With DFT-r2SCAN, we obtain for cubic PdCo8S8 in Fm-3m an incompressibility of 90 GPa.
With PBEsol+DMFT, we obtain for rhombohedral Ni3Ca2As in R-3m (+3.6% shear deformation between [0001] and [11-20]) a highest long-lived on-site d-electron moment in the paramagnetic (PM) phase of 0.076 Bohr magnetons, a largest equal-time local magnetic moment of any d shell of 0.940 Bohr magnetons and a mass enhancement factor of 1.261.
With r2SCAN+U, we obtain for Yb2CoFeO6 in C2/m a hull distance of 83 meV per atom, a D_calc of 8.71 g/cc and a spin-orbit-corrected formation energy per atom of -2.449 eV atom⁻¹.
Calculations on anatase-type ZrO2 in I41/amd with r2SCAN+U yield a D_calc of 4.75 g/cc. In the lab, ZrO2 (phase not stated) shows a density of 5.7 g/cm³ (298 K).
Calculations on p-type carriers in triclinic Ca3BaSi10O6N12 in P1 with r2SCAN with spin–orbit coupling yield a peak τ-scaled power factor σS²/τ at room temperature of 5.9 ×10¹⁰ W/(m K² s), a peak τ-scaled power factor σS²/τ at 600 K of 9.9 ×10¹⁰ W/(m K² s) and a peak τ-scaled power factor σS²/τ at 900 K of 12 ×10¹⁰ W/(m K² s).
Calculations on tetragonal Li2TeO4 in P4_122 with DFT-r2SCAN yield a highest polar LO phonon frequency of 820 cm-1.
Calculations on hexagonal Ni5Sc in P6/mmm with PBEsol+DMFT at 600 K with a fixed double counting, paramagnetic yield a paramagnetic DMFT band gap of 0.0 eV, a DFT+DMFT mass enhancement factor of 1.65, a Sommerfeld constant per formula unit calculated within DMFT of 35.1 mJ/(mol K²), a max. local √⟨m_z²⟩ (DMFT) of 1.03 Bohr magnetons and a largest long-lived local moment along one axis in paramagnetic DMFT of 0.17 Bohr magnetons.
Calculations on monoclinic Zr2HfScP4 in P2/m with DFT-r2SCAN yield a free-carrier plasma frequency of 5.28 eV, a r.m.s. Fermi speed of 7.07 ×10⁵ m/s, a bulk resistivity × electron mean free path of 13.2 ×10⁻¹⁶ Ω m², a smallest intraband plasma frequency of 5.09 eV, a plasma frequency along the direction where it is highest of 5.42 eV and a figure of merit ρλ along the optimal transport axis of 12.7 ×10⁻¹⁶ Ω m².
Calculations on Ca on Y's site in cubic Y2O3 in Ia-3 with DFT-HSE06 (remark: the host may rearrange around Ca_Y(+1); shallow levels aren't counted) yield a highest thermodynamically stable charge state of 1 e.
With GFN1-xTB (tight binding), we obtain for rocksalt TiC (under uniaxial strain of +2% in the [111] direction) an energy difference ΔE with respect to the unstrained lattice of 4.367 meV per atom and a longitudinal stress in uniaxial tension (+) or compression (−) of 6.997 GPa.
Calculations on monoclinic RuCe4At5 in C2/m with r2SCAN+rVV10 (remark: Two compounds that might be among its lowest competing phases, Ce3RuAt3 (structure by analogy, space group P2_1/m, with 14 atoms in its primitive cell) and Ce6RuAt10 (structure by analogy, space group P-1, with 17 atoms in its primitive cell), went uncalculated, so the energy above the hull may be too low) yield a hull distance of 0.0 meV per atom.
With r2SCAN+U, we obtain for BaTi6O12 in I4/m a cell volume per atom of 12.1 Å³ per atom.
With r2SCAN with spin–orbit coupling, we obtain for ZnMoN2 in P63mc (remark: The undoped crystal's own electrons and holes change the coefficient by 10 μV/K or more up to 10¹⁹ per cm³ at 300 K, up to 10²⁰ at 600 K and up to 10²⁰ at 900 K, and the second set's often at heavier doping and lower temperature too. Those values, of which some even have their sign reversed, hang on the gap, and on giving electrons and holes the same relaxation time. r2SCAN usually makes a gap too narrow. HSE06 gives these bands a gap of 0.53 eV) a thermoelectric power of the undoped crystal at 600 K with density-of-states scattering of 63 μV/K and a thermoelectric power of the undoped crystal at 900 K with density-of-states scattering of 60 μV/K.
Calculations on monoclinic GaZn3Ca2 in Cm with DFT-r2SCAN yield a resistivity–mean free path product along the worst axis of 30.4 ×10⁻¹⁶ Ω m².
Calculations on hexagonal AcGe3 in P6_3/mmc with DFT-r2SCAN yield a shear modulus μ of 32 GPa and a Young's modulus of 83 GPa.
With DFT-r2SCAN, we obtain for BaPdO2 in Cmcm a constant-volume specific heat (Cv, 298 K) of 0.304 kJ/(kg K).
Calculations on β-GeS2 in P2_1/c with DFT-PBEsol yield a cell volume per atom of 26.9 Å³ per atom. Experimentally, it has a volume of 25.78 Å³/atom (diffraction).
With MACE-MPA-0+D3(BJ) (machine-learned potential), we obtain for C12H10Cl2ZnN2O4 in P-1 (remark: doubtful: it relaxed to a cell whose proportions differ from the given one's by over 8%) a cell volume per atom of 10.9 Å³ per atom.
Calculations on monoclinic Pt2Gd3Si4 in C2/m with DFT-r2SCAN yield a bandgap calculated with spin–orbit coupling (SOC) of 0.00 eV.
With DFT-r2SCAN, we obtain for orthorhombic In3PtNb12 in Pmmm a N(EF) including spin-orbit coupling of 1.12 per eV per atom.
Calculations on the interface between Ti5Si3 and InGaAs2 (001) with DFT-r2SCAN yield an interface energy of 0.49 J/m2.
Calculations on orthorhombic CrAsSe in Pca2_1 (↑↓↑↓ spin order) with LDA+U yield a maximum spin magnetic moment on a single atom of 3.041 Bohr magnetons and an energy relative to the ferromagnetically initialized state of 95.80 meV per Cr atom.
Calculations on cubic GaZnTiSc in F-43m with DFT-r2SCAN yield an electron occupation of the 3d subshell per scandium atom of 2.1, a DOS-weighted average of E − EF over occupied Sc 3d states of -2.06 eV, an electron occupation of the 3d subshell per titanium atom of 3.0, a DOS-weighted average of E − EF over occupied Ti 3d states of -1.57 eV, an electron occupation of the 3d subshell per zinc atom of 9.9 and a DOS-weighted average of E − EF over occupied Zn 3d states of -7.67 eV.
With DFT-r2SCAN, we obtain for tetragonal ZnNa2GeO4 in I-4 a D_calc of 3.96 g/cc, an energy above the convex hull of competing phases of 8 meV per atom and an atomization energy per atom of 4.24 eV atom⁻¹.